Crystal, Space group, System, Theory, Remark, Result, measured
SrGa2O4, Ama2, "(100) surface, ending in SrO over GaO, from the bulk band edges", DFT-r2SCAN, -, conduction band minimum below the vacuum level 2.8 eV, -
Zn₅CuO₆, "P3m1, #156", -, DFT-r2SCAN, -, density of states within about 0.4 eV of the Fermi energy 0.181 states/eV per atom; spin polarization near EF -69.95 %; maximum local spin moment 0.627 μB, -
Rh₂BaGe₂, "I4/mmm, #139", electron carriers, HSE06 + SOC, -, thermopower at 600 K for a doping level of 1e+18 cm⁻³ 2 μV/K; thermopower at 600 K for a doping level of 1e+19 cm⁻³ 2 μV/K; thermopower at 600 K for a doping level of 1e+20 cm⁻³ 2 μV/K; thermopower at 600 K for a doping level of 1e+21 cm⁻³ -2 μV/K, -
CaS₂O₆, "R3, #146", -, r2SCAN+rVV10, -, ⟨V_Bader⟩(Ca) 12.8 Å^3; ⟨V_Bader⟩(S) 5.6 Å^3; ⟨V_Bader⟩(O) 18.4 Å^3, -
MgTa2O6, P321, -, DFT-r2SCAN, -, G-modulus 114 GPa; Young modulus 289 GPa; Poisson ratio (ν) 0.27; density ρ 8.09 g/cm3; bulk modulus B 208 GPa; universal anisotropy 0.17, "MgTa2O6 (P42/mnm): bulk modulus = 205.8 GPa (powder, high-pressure synchrotron X-ray diffraction)"
Pd₃Se₄, "R3̄m, #166", -, r2SCAN+rVV10, -, reflectance at 450 nm 67 %; reflectance at 550 nm 71 %; reflectance at 633 nm 72 %; reflectance at 650 nm 72 %, -
Cd₂SO₆H₂, "C2/c, #15", "oxygen-site carbon, Wyckoff position 8f (0.11, 0.42, 0.41)", r2SCAN with HSE06 band edges, -, zero-phonon line for electron capture in charge state +2 2.34 eV; classical CC-diagram barrier to nonradiative electron trapping by a defect of charge +2 0.04 eV, -
GaIn₃S₃Se₃, "R3, #146", "neutral missing gallium atom, 40-site supercell, all Δμ = 0 relative to the elemental phases", PET-OMat-S+D3(BJ) (machine-learned potential), -, E_form 3.3 eV, -
wolframite-type TaGaO₄, -, "oxygen-site hydrogen (next to 2 Ga and 1 Ta), 1 in every 16 substituted", MACE-MPA-0 (machine-learned potential), -, substitution energy 4.2 eV, -
CoSr₂N₂, "C2/m, #12", -, DFT-r2SCAN, -, B/G ratio 2.07; longitudinal acoustic velocity 4.58 km s⁻¹; shear sound velocity 2.48 km s⁻¹; vm 2.77 km s⁻¹; Debye temperature TD 315 K; amorphous limit of the lattice thermal conductivity 0.78 W m⁻¹ K⁻¹, -
C2Cl4N3Sb, Cmcm, -, r2SCAN+D3(BJ), -, electron effective mass m* 0.83 mₑ, -
GaV₂N, "R3̄m, #166", -, DFT-r2SCAN, -, "optical dielectric constant (real part, 633 nm) -2.2; imaginary part of the dielectric constant at a wavelength of 633 nm 21", -
Ru₈Ba₇O₃₂, "P1, #1", -, DFT-r2SCAN, -, density ρ 4.58 g/cm3; decomposition energy ΔEd (compound minus competing phases) 30 meV per atom; cohesive energy per atom 4.99 eV atom⁻¹; density of states at the Fermi energy 0.28 per eV per atom, -
BaPt2Al3, C2/m, -, DFT-r2SCAN, -, average QTAIM charge of Ba 1.29 e; average QTAIM charge of Pt -3.19 e; average QTAIM charge of Al 1.70 e, -
"R-3c NaNO3(10-14) on Pca21 ZrO2(100), fit 2", -, -, r2SCAN+rVV10, -, interface separation energy 0.513 J/m²; shortest nearest-neighbour distance across the interface 2.32 angstrom; interface dipole barrier -0.895 eV, -
51.4HfO₂·21.5La₂O₃·17.4Al₂O₃·9.7ZrO₂ glass, -, -, r2SCAN+rVV10, a learned potential made the glass; this method failed its lab check; its conductivities tend to be low, κAF(100 K) 0.380 W m⁻¹ K⁻¹; κAF(150 K) 0.526 W m⁻¹ K⁻¹; κAF(200 K) 0.636 W m⁻¹ K⁻¹; κAF(250 K) 0.715 W m⁻¹ K⁻¹; κAF(400 K) 0.842 W m⁻¹ K⁻¹; κAF(500 K) 0.881 W m⁻¹ K⁻¹, -
theta-Al2O3, C2/m, Hf on Al's site next to N on O's site, DFT-HSE06, the host may rearrange around Hf_Al–N_O(+3), Eb for Hf_{Al}⁺ + N_{O}²⁺ ⇌ (Hf_{Al}–N_{O})³⁺ (positive = bound) -1.18 eV, -
PdAg₅F₈, "I4̄, #82", -, r2SCAN + SOC, -, spin-only saturation magnetization μ₀M_s 0.06 T, -
InSe₃, "P1, #1", -, r2SCAN and r2SCAN+rVV10, -, highest LO frequency of the IR-active modes 263 cm-1, -
TlAsS₂, "P2₁/c, #14", -, r2SCAN+rVV10, -, E(VB) − E(VB−1) 0.00 eV, -
Au₅AgPd₂Ca₂, "P4/mbm, #127", -, DFT-r2SCAN, -, Ca 3d partial density of states at the Fermi level per eV per Ca atom 0.18; Pd 4d partial density of states at the Fermi level per eV per Pd atom 0.12; Ag 4d partial density of states at the Fermi level per eV per Ag atom 0.033; Au 5d partial density of states at the Fermi level per eV per Au atom 0.059, -
Al₆Co₅Fe, "Cmmm, #65", -, DFT-r2SCAN, -, Fe 3d partial density of states at the Fermi level per eV per Fe atom 0.28; Co 3d partial density of states at the Fermi level per eV per Co atom 0.27; Al 3p partial density of states at the Fermi level per eV per Al atom 0.060, -
4H-SnS₂, "P6₃mc, #186", -, r2SCAN and r2SCAN+rVV10, signs depend on the cell's orientation, ionic Pockels coefficient r51 0.08 pm/V; ionic Pockels coefficient r33 0.19 pm/V; ionic Pockels coefficient r13 0.05 pm/V, -
InAuPt, "Pmc2₁, #26", -, DFT-r2SCAN, -, plasma energy 5.84 eV; rms Fermi velocity ⟨v_F²⟩^(1/2) 9.44 ×10⁵ m/s; ρλ 14.5 ×10⁻¹⁶ Ω m²; min. plasma freq. 4.62 eV; maximum Drude plasma frequency 6.54 eV; ρ × λ (best axis) 11.5 ×10⁻¹⁶ Ω m², -